Calculated properties

r2SCAN gives F6 K2 La1 Na1 (space group I4/m) (-0.75% isotropic strain within the (001) plane) a computed smallest direct gap of 7.235 eV. LDA gives Ca3Al2Se6 (space group R3) a computed smallest direct gap of 1.577 eV. r2SCAN+rVV10 gives Ga2 N7 Sc3 Y2 (space group R3m) (+1.2% isotropic strain within the (0001) plane) a computed smallest direct gap of 1.542 eV. GW (G₀W₀@PBE) gives Pb2CdSnTe4 (space group R3m) (-1% uniaxial strain along [0001]) a computed smallest direct gap of 0.824 eV. DSH gives NaH2I (space group P21/m) a computed smallest direct gap of 7.234 eV. LDA predicts that Cd1 S7 Se1 Zn7 (space group P3m1) has a computed smallest direct gap of 0.597 eV. DD-RSH-CAM predicts that F4 H1 Li5 (space group R-3m) ((0001) biaxial strain, ε∥ = +4.5%, ε⊥ = 0) (remark: doubtful: the k-mesh, or the interpolation on it, may be too coarse) has a computed smallest direct gap of 9.485 eV. PBEsol+D3 predicts that CaMg2AsSb (space group P3m1) has a computed smallest direct gap of 1.119 eV. HSE06 predicts that Cd1 Mg1 Te5 Zn3 (space group Imm2) has a computed smallest direct gap of 2.159 eV. HSE06 gives Cl2 Rb1 (space group I4/mmm) a computed smallest direct gap of 4.253 eV. HSE06 gives Ge1 S2 Sn1 (space group Pm) a computed smallest direct gap of 1.146 eV. evGW0@PBEsol gives RbLiWO4 (space group I-4) (on the lattice of CsLiWO4) a computed smallest direct gap of 6.947 eV. MS2 predicts that hexagonal BN has a computed smallest direct gap of 5.087 eV. Experimentally, BN (hexagonal layered, P63/mmc) has a smallest direct gap of 6.36 eV (film, 300 K, photocurrent excitation spectroscopy). GW (G₀W₀@HSE06) gives Cd4SeTe3 (space group P3m1) a computed smallest direct gap of 1.460 eV. PBEsol predicts that Al1 As4 B2 Ga1 (space group Cm) (constrained to the GaAlB2P4 lattice) (remark: doubtful: the gap is so narrow that the bands may be crossed or inverted) has a computed smallest direct gap of 0.510 eV. HSE06 predicts that Hg1 Mg4 S5 (space group I-4) (+4.5% axial strain along [110] at fixed cross-section) has a computed smallest direct gap of 3.183 eV, a hole mass (harmonic mean over directions) of 0.823 m_e, an energy relative to the unstrained cell of 12.16 meV/atom and a uniaxial stress, positive in tension of 3.692 GPa.